Simulation summary

Within the study of adsorption in HSE06 (starting from r²SCAN's structures), the (001) face of LaInO (space group P4/nmm) (slab: large) is found to have a HSE06 adsorption energy of CO of -1.43 eV. The (01-11) face of A-La<sub>2</sub>O<sub>3</sub> (terminated by O over La) was studied in r²SCAN, where its position of filled surface states above the valence band edge equals 0.24 eV and its isotropic part of the surface stress tensor (positive for tension) equals 1.4 N/m. Within r²SCAN, YRh<sub>4</sub>Ge<sub>2</sub> (space group Pnma) is found to have a NN Rh–Ge separation of 2.38 Å and a NN Y–Rh separation of 2.78 Å. BiCoTeO<sub>6</sub> (space group P-31c) (evaluated at temperature T = 600 K) was studied in r²SCAN+U, where its wavenumber below which modes carry 50% of the heat in a polycrystal with 100 nm grains equals 96 cm^-1 and its wavenumber below which modes carry 90% of the heat in a polycrystal with 100 nm grains equals 328 cm^-1. In experiments on WP (Pnma), the volume is 14.39 Å³/atom (diffraction). Within CHGNet 0.3.0 (machine-learned potential), MnP-type WP is found to have a V/N of 14.7 Å³/atom. Within r²SCAN+rVV10 shifted to the HSE06 gap, HfS<sub>2</sub>Cl<sub>2</sub> (space group C2/m) is found to have a n(589 nm) at 47° from c of 2.23, a refractive index n along [010] at λ = 589 nm of 2.32 and a real part of the refractive index at 589 nm with the electric field 26° off the a axis of 2.38. CsKMn<sub>2</sub>Br<sub>6</sub> (space group C2/c) was studied in r²SCAN+U+rVV10, where its largest sphere-integrated spin magnetic moment equals 4.40 μ_B and its E(best non-AM order) − E(best AM order) equals -0.1 meV per magnetic atom. Within r²SCAN, Ba<sub>3</sub>Ag<sub>2</sub>In<sub>4</sub> (space group C2/m) (remark: metallic, and in good metals electrons carry most of the heat) is found to have a bulk/shear modulus ratio of 1.78, a longitudinal sound velocity v<sub>L</sub> of 2.97 km s⁻¹, a transverse elastic wave velocity v<sub>t</sub> of 1.68 km s⁻¹, an average sound velocity of 1.87 km s⁻¹, a Debye temp. of 176 K and a minimum lattice thermal conductivity of 0.35 W/mK. Electrons in CaMg3O4 (space group Cmmm) was studied in r²SCAN + SOC, where its Seebeck coefficient (1e+18 cm⁻³ doping, 600 K) equals -454 uV/K, its Seebeck coefficient (1e+19 cm⁻³ doping, 600 K) equals -260 uV/K and its Seebeck coefficient (1e+20 cm⁻³ doping, 600 K) equals -98 uV/K. MgInAlS<sub>4</sub> (space group P3m1) was studied in r²SCAN+rVV10, where its bulk elastic modulus equals 41 GPa. A missing selenium atom in Sr<sub>4</sub>Se<sub>3</sub>S (space group R-3m) (Wyckoff 6c, x = 0, y = 0, z = 0.25) was studied in r²SCAN+rVV10 with HSE06 band edges (remark: further charges may be stable), where its ZPL (e⁻ capture at q = +2) equals 1.73 eV, its Franck–Condon relaxation energy on electron trapping by the +2 charge state equals 0.50 eV, its mean energy of the phonons coupled to electron capture by a center of charge +2 equals 19 meV, its lower bound on the Huang–Rhys factor S for electron capture in charge state +2 equals 26.2, its classical ΔE<sub>b</sub> for nonradiative electron capture at charge +2 equals 0.76 eV and its E<sub>em</sub> (radiative e⁻ capture, initial charge +2) equals 1.23 eV. Within r²SCAN and r²SCAN+rVV10, Ge3Te2Se (space group P3m1) (remark: signs depend on the cell's orientation) is found to have a Pockels coefficient r<sub>51</sub> of 30.7 pm/V, a Pockels coefficient r<sub>22</sub> of -13.8 pm/V, a Pockels coefficient r<sub>13</sub> of 7.59 pm/V and a Pockels coefficient r<sub>33</sub> of 6.32 pm/V. Within r²SCAN+rVV10 shifted to the HSE06 gap, Cs2CePuSe4 (space group P2/m) is found to have a principal refractive index at 589 nm (axis nearly normal to the ab plane) of 2.11, a n (λ = 589 nm, E at 24° to b) of 2.25 and a real part of the refractive index at 589 nm with the electric field 24° off the a axis of 2.26. Ag<sub>2</sub>Cu<sub>3</sub>F<sub>10</sub> (space group C2/m) was studied in r²SCAN, where its calculated density equals 5.55 g/cm3. AuZn(110) (Pm-3m) deposited on YF<sub>3</sub>(010) (Pnma) was studied in r²SCAN+rVV10 (remark: this method failed a lab check: work of separation), where its ideal work of separation (W<sub>sep</sub>) equals 0.485 J m-2. Within r²SCAN, Y<sub>2</sub>MgCu<sub>3</sub>Ge<sub>4</sub> (space group P-4m2) is found to have a D(E<sub>F</sub>) of 0.25 per eV per atom.